* Y6MoO12 (R-3): r2SCAN √⟨u_c²⟩ of Y at 298 K 0.066 angstrom, √⟨u_⊥c²⟩ of Y at 298 K 0.069 angstrom, √⟨u_c²⟩ of Mo at 298 K 0.060 angstrom, √⟨u_⊥c²⟩ of Mo at 298 K 0.058 angstrom, √⟨u_c²⟩ of O at 298 K 0.078 angstrom, √⟨u_⊥c²⟩ of O at 298 K 0.082 angstrom
* Nb2Co (I4/mcm), -1.5% biaxial strain in the (110) plane: r2SCAN length of lattice vector a 6.091 angstrom, c lattice constant 4.925 angstrom, volumetric mass density 8.901 g/cm^3, mean distance to the closest neighbouring atom 2.553 angstrom, shortest Nb nearest-neighbour distance 2.574 angstrom, maximum distance from Nb to its first-shell neighbors 3.276 angstrom
* Mn(SO4)F (P-1): r²SCAN+U electron m* at 7° relative to the a axis 2.1 m0, effective electron mass at 9° to the [1−11] direction 9.7 m0
* Hf2FeIr2CuGa2 (P-4m2): r2SCAN absolute value of eQV_zz/h at the gallium nucleus 4.93 MHz, frequency of the uppermost Ga NQR line 2.62 MHz
* rutile iron(II) fluoride (P42/mnm): r²SCAN0 C33 189 GPa, C44 37.4 GPa, C66 87.2 GPa [measured: C33 184 GPa (1.5 K)]
* SrMg2Sb2 (P-3m1), Sr vacancy: HSE06 (0/1−) level relative to the valence band maximum 0.04 eV, (0/1−) level's depth below the conduction band minimum 1.47 eV, (1−/2−) level relative to the valence band maximum 0.14 eV, (1−/2−) level's depth below the conduction band minimum 1.36 eV
* Ca4MgAl2 (R-3m): r2SCAN V_zz at the Mg nucleus -0.10 ×10²¹ V/m², asymmetry parameter η of the Mg EFG tensor 0.00, absolute value of eQV_zz/h at the magnesium nucleus 0.470 MHz, frequency of the uppermost Mg NQR line 0.141 MHz, V_zz at the Al nucleus -0.29 ×10²¹ V/m², asymmetry parameter η of the Al EFG tensor 0.00
* barium trisulfide (P21212): r²SCAN+rVV10 one-dimensional rms displacement of Ba atoms at 298 K 0.118 angstrom, one-dimensional rms displacement of S atoms at 298 K 0.128 angstrom